Calculated properties

According to r²SCAN, the (001) surface of AgHg2AlS4 (I-42m) (ending in half a plane of Hg over 2 S) has a surface energy per unit area of 0.2 J/m².
According to r²SCAN+rVV10, melt-quenched amorphous Nb0.78Ta0.15Ti0.07O2.465 (remark: a learned potential made the glass) has a Cahill minimum lattice thermal conductivity at room temperature of 0.82 W/mK, a Cahill-Pohl minimum thermal conductivity at high temperature of 0.89 W/mK, a longitudinal sound velocity of 4.47 km s⁻¹ and a transverse speed of sound of 2.54 km s⁻¹.
At the r²SCAN+rVV10 level, ordered KCd0.5Zn0.5Cl3 (R-3) shows a formation energy per atom of -1.8 eV/atom.
According to r²SCAN+rVV10, Cmcm ScGe(111) on F-43m ScPtSb(110) has a shortest interatomic distance across the interface of 2.60 Å and an interface dipole of 0.196 eV.
According to r²SCAN, VSr2N3 (Cmcm) has an elastic tensor component C11 of 156 GPa, an elastic tensor component C12 of 79.6 GPa, an elastic tensor component C13 of 54.1 GPa, an elastic tensor component C22 of 153 GPa, an elastic tensor component C23 of 49.6 GPa and an elastic tensor component C33 of 180 GPa.
At the r²SCAN+rVV10 with HSE06 band edges level, Cmc21 BaZnF4(110) on P-3m1 CaZn2P2(10-11) shows a VBO (BaZnF4 relative to CaZn2P2) of -4.58 eV and a CBO (BaZnF4 relative to CaZn2P2) of 1.09 eV.
At the r²SCAN with HSE06 band edges level, Sb on Au's site in AuSbO3 (C2/m) (in equilibrium with the phases into which the crystal would decompose) (remark: further charges may be stable; The perfect crystal gains by a distortion that a defect or a carrier set off in another calculation, so it is probably unstable at 0 K, and these numbers are for the undistorted form) shows a formation energy with the Fermi level at midgap of 3.92 eV.
At the PET-OMat-S (machine-learned potential) level, Ni2Pt2FeMn (P2) (remark: doubtful) shows a formation energy per atom of -0.1 eV/atom.
According to r²SCAN+rVV10 with HSE06 band edges, S vacancy in Ag2In2Te3S (C2) (in the growth that favours it most) has a formation energy with the Fermi level at midgap of 1.09 eV.
At the HSE06 level, AuSr2P (R-3m) shows a computed Eg^dir of 0.96 eV, a computed SOC-corrected band gap of 0.72 eV and a computed lowest direct energy gap with spin–orbit effects of 0.89 eV.
At the PBEsol level, SnGe6C (P3m1) (+2.25% uniaxial strain along [0001]) shows a lowest Γ-point phonon frequency excluding acoustic modes (imaginary reported as negative) of 40.82 cm^-1.
At the r²SCAN level, the (11-20) surface of Ce3BeCrS7 (P63) (ending in Ce over CeS2, 2 S, Ce and 2 S) shows a surface energy per unit area of 0.8 J/m².
At the r²SCAN level, SnRhSc (P-62m) shows a wavelength of the reflectance dip of 440 nm and a reflectivity at the bottom of the spectral dip of 46 %.
At the r²SCAN level, BaSr3Pu2N6 (C2/m) shows a hole effective mass along [010] of 3.2 m0, an effective mass of holes along c* of 3.6 m0 and a hole effective mass along [100] of 6.9 m0.
At the r²SCAN+rVV10 level, InAsS3 (Pnma) (300 K) shows a frequency below which phonons contribute 50% of κL in 100 nm grains of 47 cm^-1 and a frequency below which phonons contribute 90% of κL in 100 nm grains of 137 cm^-1.
At the HISS level, Ir4YCa (F-43m) ((001) in-plane biaxial strain of +3%) (remark: without LO-TO splitting) shows a highest-frequency Γ mode without LO–TO splitting of 237 cm^-1.
At the HSE06 level, a Nb substitutional on Sr (Nb_Sr) in Cu2SrO2 (I41/amd) (substituted fraction x = 1/6) shows a computed largest eigenvalue gap in the neighborhood of the Fermi level of 0.619 eV and a computed HOMO-LUMO energy gap ΔEHL of 0.000 eV. Measurements on Cu2SrO2 (I41/amd) find an optical gap of 3.34 eV (at an unstated temperature, by spectroscopic ellipsometry, on a polycrystal).
According to r²SCAN, ZnCuY (C2/m) has a formation energy per atom of -0.3 eV/atom.
According to r²SCAN+rVV10, Bi5Ca8Te (I-4) has an electric field gradient (EFG) Vzz at tellurium nuclei of 4.94 ×10²¹ V/m² and an asymmetry parameter of the electric field gradient at Te of 0.00.
At the r²SCAN+rVV10 with HSE06 band edges level, a Cl substitutional on O (Cl_O) in C28H20Br2HgN8O2 (P-1) (chemical potential limit: equilibrium with host decomposition phases) (remark: further charges may be stable) shows a ΔEf(q = +1) with the Fermi energy at the VBM of 1.52 eV and a ΔEf(q = 0) with the Fermi energy at the VBM of 2.33 eV.
According to r²SCAN, GaZn2Fe6 (C2/m) has an average QTAIM charge of Fe of 0.04 e, an average QTAIM charge of Zn of -0.06 e and an average QTAIM charge of Ga of -0.10 e.
According to MS-PBEl, CoLaGe2 (Cmcm) has a mean density of states in a window of roughly ±0.2 eV centred on EF of 0.538 states/eV per atom.
According to r²SCAN+rVV10, CdYbFrTe3 (Cmcm) has a net magnetic moment μ of 0.0 μB/atom.
According to HSE06+BSE, Xe (Fm-3m) (remark: doubtful: the result may owe much to the strain of another method's geometry) has an Eb (lowest direct exciton) of 1.524 eV and a refractive index at 589 nm including excitonic effects of 1.597. In the lab, Xe (solid, Fm-3m) shows an exciton binding energy of 1 eV (Frenkel exciton, gap minus lowest exciton energy) and a refractive index of 1.443 (at 546.1 nm, solid at the triple point).
At the HSE06 level, V2AtCl5 (Pm) shows a computed energy band gap of 2.0 eV.
According to r²SCAN, perovskite-type NbRbO3 (Amm2) has a rubidium 4p occupation number per atom of 5.9, a band center ε_4p − E_VBM of occupied Rb states of -8.21 eV, a niobium 4d occupation number per atom of 2.6, a band center ε_4d − E_VBM of occupied Nb states of -3.27 eV, an oxygen 2p occupation number per atom of 4.9 and a band center ε_2p − E_VBM of occupied O states of -2.05 eV.
At the r²SCAN+rVV10 level, aluminum phosphide (110) on antimony telluride (0001) shows a W_sep of 0.302 J/m², a shortest interatomic distance across the interface of 3.00 Å and an interface dipole of 0.633 eV.
At the r²SCAN+rVV10 shifted to the HSE06 gap level, CH3N5 (P212121) shows a refractive index extrapolated to infinite wavelength of 1.73, an ε∞ of 3.01, a refractive index at 589 nm of 1.76, a double refraction at long wavelengths of 0.278, a birefringence value (Δn) at λ = 589 nm of 0.293 and a reciprocal dispersive power of 38.
According to r²SCAN+SOC, holes in BaCuP (P63/mmc) (remark: The undoped crystal's own electrons and holes change the coefficient by 10 μV/K or more up to 10²⁰ per cm³ at 300 K, up to 10²¹ at 600 K and up to 10²¹ at 900 K, and the second set's often at heavier doping and lower temperature too. Those values, of which some even have their sign reversed, hang on the overlap, and on giving electrons and holes the same relaxation time. r2SCAN can close a real gap. HSE06 gives these bands no gap) has a maximum PF/τ at room temperature of 2.2 ×10¹⁰ W/(m K² s), a maximum PF/τ at 600 K of 8.2 ×10¹⁰ W/(m K² s) and a maximum PF/τ at 900 K of 15 ×10¹⁰ W/(m K² s).
According to r²SCAN+rVV10 shifted to the HSE06 gap, AuK2SbCl6 (P1) has a refractive index n for 589 nm light polarised at 16° to the c axis of 1.88, a refractive index n at 44° from [010] (λ = 589 nm) of 1.94 and a n(589 nm) at 43° from the a axis of 2.01.
According to r²SCAN, zircon-type CrCaO4 (300 K) has a cutoff frequency for 50% of the phonon heat transport of 75 cm^-1 and a cutoff frequency for 90% of the phonon heat transport of 183 cm^-1.
At the r²SCAN+rVV10 level, MgSrBaSe3 (Pnma) shows a Mg–Se nearest-neighbor distance of 2.52 Å, a Sr–Se nearest-neighbor distance of 3.21 Å and a Ba–Se nearest-neighbor distance of 3.23 Å.